Ga2Mg3Y2 (C2/m) / DFT-r2SCAN / bare plasma frequency ωpl 3.65 eV / rms electron group velocity at EF 4.30 ×10⁵ m/s / product of electrical resistivity ρ and carrier mean free path λ 17.3 ×10⁻¹⁶ Ω m² / lowest free-carrier plasma energy 2.84 eV / plasma frequency along the direction where it is highest 4.13 eV / ρ0λ along the best axis 13.5 ×10⁻¹⁶ Ω m²
In3CrNb2Hf6 (Cmmm) / optPBE-vdW / theoretical energy gap 0.00 eV
Zr2IrSi (P21/m) / DFT-r2SCAN / L* (CIELAB colour) 76 / a* -1 / b* (CIELAB color) 7 / colour coordinate C* (CIELAB) 7
Sn2BiAsSe5 (Cmc21) / r2SCAN-L / atomic volume 29.9 Å^3/atom
corundum-type V2O3 (R-3c), (10-10) biaxial strain, ε = -2.4% / DFT-r2SCAN / lattice constant c 13.68 Å / crystallographic density Dx 5.063 g/cm^3 / average nearest-neighbor distance 1.940 Å / shortest bond length from V to its first coordination sphere 1.935 Å / largest V–ligand distance in the first coordination shell 2.065 Å / (10-10) out-of-plane strain 3.181 %; vs measured: unstrained V2O3 (corundum, R-3c): a = 4.952, c = 14.003 Å (single crystal, metallic phase); unstrained V2O3 (karelianite, R-3c): density 5.0216 g/cm³ (X-ray density)
Pd2BaSe4 (P21/m) / r2SCAN+SOC (remark: The undoped crystal's own electrons and holes change the coefficient by 10 μV/K or more up to 10¹⁸ per cm³ at 600 K and up to 10¹⁹ at 900 K, and the second set's often at heavier doping and lower temperature too. Those values, of which some even have their sign reversed, hang on the gap, and on giving electrons and holes the same relaxation time. r2SCAN usually makes a gap too narrow. HSE06 gives these bands a gap of 1.09 eV) / intrinsic carrier concentration ni at T = 600 K 2e+17 cm⁻³ / intrinsic carrier concentration ni at T = 900 K 3.4e+18 cm⁻³
YLa2Rb3Se6 (C2/m) / r2SCAN+rVV10 / mean atoms-in-molecules (AIM) charge on Rb 0.79 e / mean atoms-in-molecules (AIM) charge on La 1.86 e / mean atoms-in-molecules (AIM) charge on Y 1.98 e / mean atoms-in-molecules (AIM) charge on Se -1.34 e
BiRbFr2H2F4 (I4/mmm) / HSE12 / reciprocal of the direction-averaged inverse hole effective mass 0.844 mₑ / highest Γ-point phonon frequency of the simulation cell 1254 1/cm
barytocalcite BaCaC2O6 / r2SCAN+U, at the ground state's structure / estimated depth of the Ce³⁺ 5d level below the conduction band edge 1.70 eV
NdBa2SbO6 (R-3) / DFT-HSE06 / optical permittivity ε_opt 3.84 / n 1.96 / birefringence 0.014 / reflectance R (hν < Eg) 0.105 / electronic polarizability αe 18.4 Å³ per formula unit
Cu2SiTe2Se (Cmc21) / DFT-r2SCAN / heat of formation -0.16 eV atom⁻¹
ZnK2Br3Cl (P21/m) / a hybrid's calculation of manganese's light (HSE06 ΔSCF on r2SCAN+U's structure, scaled to measurement) / Mn²⁺ emission energy 2.219 eV
AgCrO4 (P21/c) / r2SCAN shifted to the HSE06 gap / refractive index for 589 nm light polarised parallel to the b-axis 2.32 / index of refraction at 589 nm almost perpendicular to the ab-plane 2.64 / index of refraction at 589 nm along a principal axis tilted 7° from a 3.31
PdNiPt8 (P4/m), (001) biaxial strain, ε = +0.8% / HSEsol (remark: doubtful) / strain energy per atom 1.710 meV/atom / mean biaxial stress (tension positive) 2.296 GPa
Cr3Si4 (I4/mmm), (101) surface, ending in Si over Cr, Si, Cr, Si and Cr / DFT-r2SCAN / Si surface-atom displacement along the outward normal, referenced to the slab center -0.06 Å
Ca3Cu2O4Cl2 (I4/mmm) / DFT-r2SCAN / ab-plane effective electron mass 0.73 mₑ
ZnO, O vacancy adjacent to Al at the Zn position / DFT-r2SCAN / metastable (+3/+2) triple donor level above the valence band 0.88 eV / metastable (+2/+1) double donor level above the valence band 0.41 eV
rambergite (MnS) / HSE06, on the structure from r2SCAN+rVV10 / optical permittivity ε_opt 5.08; vs measured: electronic permittivity 6 (γ)
hexagonal TiZnO3, neutral Zn vacancy, Zn-rich / DFT-r2SCAN / energy of formation 6.34 eV
BiTeBr (P3m1) / DFT-HSE06 / theoretical energy gap 1.73 eV; vs measured: band gap 0.62 eV
C10H20O3S2 (P-1) / r2SCAN+rVV10 / effective electron mass at 3° to the [1−11] direction 2.4 mₑ / effective electron mass at 2° to the [1−1−1] direction 13 mₑ / effective electron mass at 15° to the [110] direction 40 mₑ
FeZrP (Pnma) / DFT-r2SCAN / vibrational free energy at 50 K 42 meV/atom / vibrational free energy at 100 K 41 meV/atom / vibrational free energy at 200 K 28 meV/atom / vibrational free energy at 298 K 6 meV/atom / vibrational free energy at 600 K -103 meV/atom / vibrational free energy at 1000 K -306 meV/atom
Ga3Pt4Ge (Pm) / DFT-r2SCAN / B0 124 GPa
V2ZnO4 (R3m), ferromagnetic order / DFT-PBEsol / density of states N(E) averaged over approximately EF ± 0.4 eV 0.529 states/eV per atom / spin polarization near the Fermi level 85.19 % / largest on-site spin moment 1.839 Bohr magnetons; vs measured: V2ZnO4 (Fd-3m): ordered moment 0.8 μB (for V)
PbFeO(BO3) (Pnma) / optB86b-vdW, Reuss's bound, as under hydrostatic pressure / B0 70 GPa
V3SrK2F12 (C2/m) / r2SCAN+U / VB effective density of states at room temperature 1.5e+20 cm⁻³ / valence-band separation Ev1 − Ev2 within the VBM spin channel 0.20 eV
In5AgSe4S4 (P-42m) / DFT-r2SCAN (remark: signs depend on the cell's orientation) / second harmonic generation (SHG) coefficient d14 31.5 pm/V
CaSc5Al3 (P63/mcm) / DFT-r2SCAN / density of electronic states at εF 0.73 per eV per atom
Zr4RhAg (Cmmm) / PET-OMAD-S (machine-learned potential) / θD from the mean sound velocity 288.5 K
LiCaGe (P63/mmc) / DFT-PBEsol / lowest optical-branch frequency at the BZ center (negative for an imaginary mode) 65.69 1/cm
Cu2Cd4S5O (C2/m) / DFT-r2SCAN / density of states N(E) averaged over approximately EF ± 0.4 eV 0.176 states/eV per atom
Y4AlSe3 (Pm-3m) / DFT-r2SCAN / Y 4d PDOS per atom integrated over occupied states 2.1 / barycentre of the filled part of the Y 4d band referenced to the Fermi energy -3.10 eV / Al 3p PDOS per atom integrated over occupied states 2.4 / barycentre of the filled part of the Al 3p band referenced to the Fermi energy -1.29 eV / Se 4p PDOS per atom integrated over occupied states 4.6 / barycentre of the filled part of the Se 4p band referenced to the Fermi energy -4.84 eV